DFT results

r²SCAN predicts that SrRh3Si2 (Imma, No. 74) has a volume per atom of 16 Å³/atom. r²SCAN predicts that VCoRhCu (F-43m, No. 216) has a volume per atom of 12 Å³/atom. r2SCAN+D3(BJ)-ATM predicts that SrLa2S2H4 (I4/mmm) has a volume per atom of 17 Å³/atom. r²SCAN gives LaAu2ZnAl2 (P-3m1, No. 164) a volume per atom of 20 Å³/atom. r2SCAN+U predicts that lepidocrocite (FeO2H) (Cmcm, No. 63) has a volume per atom of 9 Å³/atom. As measured, it has a volume of 9.26 Å³/atom (diffraction). PBEsol gives Nb2SbO7F (Cmmm) (-3% biaxial strain in the (001) plane) a volume per atom of 11 Å³/atom. r²SCAN gives Ta2CN (P4/mmm, No. 123) a volume per atom of 11 Å³/atom. PBEsol gives Cd2Hg2STe3 (R3m, No. 160) a volume per atom of 32 Å³/atom. r²SCAN predicts that K2Sn(OH)6 (R-3, No. 148) has a volume per atom of 10 Å³/atom. Experiment gives it a volume of 10.55 Å³/atom (diffraction). r2SCAN+rVV10 predicts that Ag2CdSnTe4 (I-4, No. 82) has a volume per atom of 33 Å³/atom. LAK gives SrTiPt2Ga (I-4m2, No. 119) (-1% biaxial strain in the (001) plane) a volume per atom of 21 Å³/atom. HSE06 gives Sr2P2O7 (C2/m, No. 12) a volume per atom of 15 Å³/atom. As measured, Sr2P2O7 (Pna21) has a volume of 14.42 Å³/atom (diffraction).